Simulation summary

Measurements on AuCa3 (Pnma) find a volume of 33.03 Å³/atom (diffraction). Calculations on AuCa3 [P21/m] with r²SCAN yield a volume of 33.8 Å³ per atom.

Calculations on La2Ni4PdSb3 [P-4m2] with r²SCAN yield a La 5d PDOS at EF (states/eV/La atom) of 0.59, a La 4f PDOS at EF (states/eV/La atom) of 0.091, a Ni 3d PDOS at EF (states/eV/Ni atom) of 0.73, a Pd 4d PDOS at EF (states/eV/Pd atom) of 0.39, a Sb 5s PDOS at EF (states/eV/Sb atom) of 0.021 and a Sb 5p PDOS at EF (states/eV/Sb atom) of 0.38.

Calculations on MgSn2HgTe4 [P2/m] with PET-OMat-S (machine-learned potential) yield a formation enthalpy of -0.35 eV per atom.

Calculations on a (0001)-oriented Ga6N5O surface [P3m1] with r²SCAN yield an E_surf of 0.28 J m-2.

Calculations on Ba5Zn5In [P-6m2] with r²SCAN yield an Im ε_inter at ħω = 0.5 eV of 48, an Im ε_inter at ħω = 0.75 eV of 33, an Im ε_inter at ħω = 1 eV of 34, an Im ε_inter at ħω = 1.25 eV of 32, an Im ε_inter at ħω = 1.5 eV of 22 and an Im ε_inter at ħω = 2 eV of 11.

Calculations on C8H10N4OS2 [P21] with r2SCAN+rVV10 yield a CBM effective mass of 5.30 m_0.

Calculations on Mg4N12P6Se [I-43m] with r²SCAN yield a static εr of 7.5.

With r2SCAN with HSE06 band edges, we obtain for hafnium on the dysprosium site in rhombohedral dysprosium oxide fluoride (in the growth limit that most favours this defect) a formation energy E_f of the defect with charge +1 for a Fermi level at the top of the valence band of -4.25 eV and a formation energy E_f of the defect with charge -1 for a Fermi level at the top of the valence band of 7.39 eV.

Calculations on AgAl8Au6CuLa4 [I-42m] with r2SCAN+SOC yield a density of electronic states g(E) within roughly 0.4 eV on either side of the Fermi level of 0.484 states/eV per atom and a ΔE_mix vs. P-4m2 La2Au3AgAl4 and P-4m2 La2Au3CuAl4 of -3.335 meV atom⁻¹.

With r²SCAN, we obtain for AgO5PSn [C2/c] (temp. 600 K) a percentage ratio of third-order to harmonic forces under classical thermal sampling of 20, a percentage of the inverse lifetime of heat-carrying phonons due to four-phonon collisions of 31 and a Wigner coherence term as a percentage of total κL of 37.

With r²SCAN, we obtain for CaFKNb2O6 [Imma] a hole mass along the b-axis of 1.9 m_0, a c-axis hole mass mh,c of 2.5 m_0 and a hole effective mass along [100] of 4.2 m_0.

With r2SCAN+rVV10, we obtain for HfO2(111) (Fm-3m)/LaOS(110) (Cmce) a work of interfacial separation of 0.800 J m-2, a minimum atom–atom distance between film and substrate of 2.47 Å and an interface dipole of 1.16 eV.